Computed values

LaSc2Rh (P4/mmm) / r2SCAN / electrons per atom (filled shells, Rh 4d): 8.4 / band centre from the Fermi level (filled shells, Rh 4d): -3.00 eV
La3ONS2 (C2/m, #12), Mg-for-La substitution (Mg_{La}), 4i site at (0.2, 0, 0.67), under the growth conditions most favorable for the defect / r²SCAN with HSE06 band edges / formation energy with Fermi level at valence band top (charge 0): 2.80 eV / formation energy with Fermi level at valence band top (charge -1): 3.61 eV
zircon (ZrSiO4), O vacancy paired with a La-for-Zr substitution (V_{O}–La_{Zr}) / r2SCAN / binding energy (positive if they attract) (La_Zr(-1) + v_O(+2) → La_Zr–v_O(+1)): 1.29 eV / binding energy (positive if they attract) (La_Zr(-1) + v_O(0) → La_Zr–v_O(-1)): 0.59 eV / binding energy (positive if they attract) (La_Zr(-1) + v_O(-1) → La_Zr–v_O(-2)): 0.28 eV
ordered Mg0.5Cd0.5Te (R3m, #160), n-type carriers / r²SCAN with spin–orbit coupling / highest power factor over relaxation time (with a coefficient of at least 100 microvolt per K, 900 K): 7.4 ×10¹⁰ W/(m K² s)
ordered Hg0.5Cd0.5Se (P-4m2, #115), interstitial Ag (Ag_{i}) / the study of a defect (r²SCAN+rVV10, against HSE06's band edges) / defect's formation energy in mid-gap, under the growth that favours it: 0.21 eV / interstitial's formation energy in mid-gap, from its element: 0.21 eV
CuGa8(BF4)7F4 (P1) / r2SCAN (remark: the magnetic order is undecided) / largest atomic moment: 0.61 μB / magnetisation: 0.03 T / lead of parallel spins over the best other order: -1 meV per magnetic atom
BaMgAu2Ga2 (P-3m1) / r2SCAN / elastic constant (C11): 133 GPa / elastic constant (C12): 61.5 GPa / elastic constant (C13): 29.6 GPa / elastic constant (C33): 103 GPa / elastic constant (C44): 22.2 GPa / elastic constant (C14): 4.9 GPa
Ca3Zn3Al2 (Pnma, #62) / r2SCAN / volume: 23.3 Å³/atom
Rb4P21I (Cmcm, #63) / r²SCAN+rVV10 / mean Bader basin volume (Rb): 29.3 Å³ / mean Bader basin volume (P): 25.2 Å³ / mean Bader basin volume (I): 65.1 Å³
Y3C (R-3m, #166) / r2SCAN / net moment: 0.24 μB/atom
Li3B7O12 (P-1, #2) / r2SCAN / energy above hull: 0.0 meV/atom / cohesive energy: 6.33 eV/atom / density: 2.32 g/cm³
ScNb4C4 (I4/m, #87) / r2SCAN / volume: 12.7 Å³/atom
SrPtGe3 (I4mm, #107), n-type carriers / HSE06 with spin–orbit coupling / highest power factor over relaxation time (300 K): 0.79 ×10¹⁰ W/(m K² s) / highest power factor over relaxation time (600 K): 2.6 ×10¹⁰ W/(m K² s) / highest power factor over relaxation time (900 K): 5.1 ×10¹⁰ W/(m K² s)
CaMn4O8 (C2/m, #12) / r²SCAN+U / calculated band gap: 1.29 eV
Ca3Pd2Ag (P4/mmm) / r2SCAN / mean Bader charge (Ca): 1.33 e / mean Bader charge (Pd): -1.44 e / mean Bader charge (Ag): -1.13 e
Rb2MnSc2S6 (C2/m, #12) / r2SCAN / magnetisation: 0.13 T
TiRh3 (Pm-3m) / RPBE / volume: 14.5 Å³/atom; vs experiment: volume = 13.96 Å³/atom (diffraction)
Rb2HgAuI6 (C2/m, #12) / r²SCAN+rVV10 / mean Bader charge (Rb): 0.85 e / mean Bader charge (Hg): 0.41 e / mean Bader charge (Au): 0.14 e / mean Bader charge (I): -0.37 e
Ti7Al (P-6m2) / r2SCAN / energy of formation: -0.11 eV/atom
B3 BeTe(110)/monoclinic Ga2Se3(010) heterojunction, fit 2 / r²SCAN+rVV10 with HSE06 band edges / valence offset (film less substrate): 0.581 eV / conduction offset (film less substrate): 0.909 eV
Li8N2Te (I41md, #109), vanadium-for-Li substitution, Wyckoff position 8b at (0, 0.15, 0.18), most favourable chemical potential limit for the defect / r²SCAN with HSE06 band edges / formation energy with Fermi level at valence band top (charge +1): 2.94 eV / formation energy with Fermi level at valence band top (charge 0): 5.69 eV / formation energy with Fermi level at valence band top (charge -1): 8.92 eV
MgCoTi(AsO4)3 (R3c, #161) / r²SCAN+U / density: 3.84 g/cm³ / energy above competing phases: 46 meV/atom
La4AuGe3 (Pmm2, #25) / r2SCAN (remark: the magnetic order is undecided) / net moment: 0.07 μB/atom
ZnAlPSe (R3m, #160), n-type carriers / HSE06 with spin–orbit coupling / Seebeck coefficient at 900 K (doping 1e+18 per cm³): -624 μV/K / Seebeck coefficient at 900 K (doping 1e+19 per cm³): -427 μV/K / Seebeck coefficient at 900 K (doping 1e+20 per cm³): -238 μV/K / Seebeck coefficient at 900 K (doping 1e+21 per cm³): -103 μV/K
Nb3Au2 (I4/mmm, #139), W-for-Nb substitution (W_{Nb}) (next to 2 Au and 12 Nb), with 6.67% tungsten / PBEsol / density of states within about 0.4 eV of the Fermi level: 0.627 states/eV per atom
calcium sulfite (CaSO3) (P21/c, #14), calculated at 300 K / r2SCAN / lattice thermal conductivity (a): 2.4 W/(m K) / lattice thermal conductivity (b): 3.8 W/(m K) / lattice thermal conductivity (c): 3.5 W/(m K)
Y2IrPd (Fm-3m, #225) / r2SCAN / plasma frequency: 5.58 eV / rms Fermi velocity: 7.30 ×10⁵ m/s / resistivity times mean free path: 11.7 ×10⁻¹⁶ Ω m²
a-Ta80Si20 / r2SCAN (remark: a learned potential made the glass) / harmonic heat capacity (500 K): 0.162 J/(g K) / harmonic heat capacity (600 K): 0.163 J/(g K)
Sr2Ag6Zn3 (R-3c, #167) / r2SCAN / permittivity at 633 nm (ε1): -14 / permittivity at 633 nm (ε2): 13
Ba2PrNbO6 (R-3, #148) / r2SCAN / electrons per atom (filled shells, Ba 5p): 5.9 / band centre from the valence band top (filled shells, Ba 5p): -10.66 eV / electrons per atom (filled shells, Pr 5d): 1.4 / band centre from the valence band top (filled shells, Pr 5d): -2.13 eV / electrons per atom (filled shells, Nb 4d): 2.5 / band centre from the valence band top (filled shells, Nb 4d): -2.97 eV
Cu2ZnGe2 (I41/amd, #141) / r2SCAN / density: 7.16 g/cm³ / energy above competing phases: 235 meV/atom / cohesive energy: 3.22 eV/atom / states at Fermi level: 0.31 per eV per atom
copper tungsten selenide (Cu2WSe4) (I-42m, #121), temperature: 600, bands: hse06, carriers: holes, doping: 19 / AMSET without the carriers' screening of phonons (r²SCAN's bands fitted to HSE06's, with spin-orbit coupling) / Seebeck coefficient with 10¹⁹ holes per cm³ at 600 K by AMSET: 469 μV/K / peak power factor with holes at 600 K by AMSET: 26.4 μW/(cm K²) / peak power factor with holes at 600 K by AMSET along the best axis: 36.2 μW/(cm K²) / ratio of the best axis's peak power factor with holes at 600 K by AMSET to the worst axis's at that doping: 4.9 / peak figure of merit with holes at 600 K for an assumed lattice: 1.07